DFT results

Ba2Pd4SnGe3 (P-4m2) by r2SCAN → nearest neighbours (Pd–Ge) 2.56 Å, nearest neighbours (Pd–Sn) 2.70 Å, nearest neighbours (Ba–Pd) 3.44 Å
Ruddlesden-Popper Sr2TiO4, +0.75% shear strain between [001] and [110] by PBEsol → lowest optical phonon at the zone centre (negative if imaginary) 113.9 cm⁻¹, mean lattice thermal conductivity at 300 K 5.401 W/(m K), lattice thermal conductivity across the c axis at 300 K 5.834 W/(m K), lattice thermal conductivity along the c axis at 300 K 4.536 W/(m K), mean lattice thermal conductivity at 300 K with a single isotope of each element 5.419 W/(m K); vs measured: Sr2TiO4 (I4/mmm): thermal conductivity 2.9 W/(m K) (film, 200 nm, along c, 295 K, time-domain thermoreflectance)
perovskite SrTaO2N (I4/mcm), holes by r2SCAN + spin-orbit coupling (remark: The undoped crystal's own electrons and holes change the coefficient by 10 μV/K or more up to 10¹⁸ per cm³ at 900 K, and the second set's often at heavier doping and lower temperature too. Those values hang on the gap, and on giving electrons and holes the same relaxation time. r2SCAN usually makes a gap too narrow. HSE06 gives these bands a gap of 1.94 eV) → Seebeck coefficient at 900 K (doping 1e+18 per cm³) 654 μV/K, Seebeck coefficient at 900 K (doping 1e+19 per cm³) 477 μV/K, Seebeck coefficient at 900 K (doping 1e+20 per cm³) 287 μV/K, Seebeck coefficient at 900 K (doping 1e+21 per cm³) 126 μV/K
YCo3H2 (R-3m) by r2SCAN → calculated band gap 0.00 eV